DFT results

Rh2Pt (Pnma) was studied in r2SCAN meta-GGA, where its Fermi-level DOS projected onto Rh 4d orbitals (per eV per Rh atom) equals 1.65 and its Fermi-level DOS projected onto Pt 5d orbitals (per eV per Pt atom) equals 1.08. Within AM05, chalcopyrite CdSiAs2 (I-42d) is found to have a lattice constant a of 5.883 angstrom and a unit cell dimension c of 10.978 angstrom. Experiment gives it a = 5.885, c = 10.881 Å (experimental value quoted from earlier work). Within r2SCAN+rVV10 with HSE06 band edges, Te(10-10) with a FeNi3(110) overlayer (remark: this method failed a lab check: a barrier's change between two metals on one substrate) is found to have an electron Schottky barrier of 0.29 eV and a hole Schottky barrier of 0.13 eV. Within PET-OMAD-S (machine-learned potential), Ir1 La2 Mg4 Pd1 (Amm2, no. 38) is found to have a compression modulus of 60 GPa. RbPoS3 (P-1) was studied in r2SCAN+rVV10, where its energy separation ΔE to the next valence band equals 0.20 eV. niobium gallium carbide MAX phase (P63/mmc, no. 194) was studied in r2SCAN meta-GGA, where its mean linear expansion coefficient α at 100 K equals 3.9 10⁻⁶/K, its mean linear expansion coefficient α at 200 K equals 6.0 10⁻⁶/K, its mean linear expansion coefficient α at 300 K equals 6.9 10⁻⁶/K, its mean linear expansion coefficient α at 400 K equals 7.4 10⁻⁶/K, its mean linear expansion coefficient α at 500 K equals 7.6 10⁻⁶/K and its mean linear expansion coefficient α at 700 K equals 7.9 10⁻⁶/K. Within r2SCAN+rVV10, Ge17 P6 Te3 (R-3c, no. 167) is found to have a formation energy per atom of 0.05 eV per atom. Co2B (dicobalt boride) (Pnma, no. 62) was studied in r2SCAN meta-GGA, where its magnetization equals 0.96 T and its spin polarization at EF equals -50 %. Experiment gives Co2B (Al2Cu type, I4/mcm) a saturation moment per atom of 0.507 μB (bulk magnetic measurements). Within PBE0, Al on Zr's site next to Ca on Zr's site in monoclinic ZrO2 (P21/c) (remark: the host may rearrange around Al_Zr–Ca_Zr(-1); the host may rearrange around Ca_Zr(0)) is found to have a pair binding energy for (Al_Zr-Ca_Zr)′ formed from Al_Zr′ + Ca_Zr^{×} (positive if bound) of 1.31 eV. CoMnSc2O6 (P21/c) was studied in r2SCAN+U, where its average spin moment per Co atom including induced moments equals 3 Bohr magnetons and its average spin moment per Mn atom including induced moments equals 3 Bohr magnetons. Within r2SCAN with HSE06 band edges, the Ga_Sc defect in Ga5 O12 Sc3 (Ia-3d, no. 230) (at the allowed chemical potentials that minimize its formation energy) is found to have a charge-state 0 formation energy (EF at the VB maximum) of 1.41 eV and a charge-state -1 formation energy (EF at the VB maximum) of 6.03 eV. PtSi (platinum silicide) (Cmcm, no. 63) was studied in r2SCAN meta-GGA, where its single-crystal elastic constant C44 equals 88.9 GPa, its single-crystal elastic constant C55 equals 18.1 GPa and its single-crystal elastic constant C66 equals 14.2 GPa. In2 La1 (P6/mmm, no. 191) was studied in r2SCAN meta-GGA, where its D(EF) equals 0.54 per eV per atom. Al1 Bi1 S2 (C2/c, no. 15) was studied in SCAN+rVV10 (remark: doubtful: it includes the strain energy of another functional's geometry), where its formation energy per atom equals -0.91 eV per atom. Within r2SCAN meta-GGA, Pt1 Y3 (Pnma, no. 62) is found to have a plasma energy of 1.76 eV, a root-mean-square Fermi velocity of 1.85 ×10⁵ m/s, a resistivity–mean free path product (ρλ) of 32.3 ×10⁻¹⁶ Ω m², a lowest Drude plasma frequency of 1.69 eV, a largest intraband plasma frequency of 1.84 eV and a ρλ product along the best axis of 28.2 ×10⁻¹⁶ Ω m². Within r2SCAN+rVV10, the (100) surface of C3H8Cl5N2NaO2Os (P-1) (ending in Cl (out of H2ClO) over H2O (out of H2ClO) and Cl) is found to have a Cl surface-atom displacement along the outward normal, referenced to the slab center of 0.02 angstrom.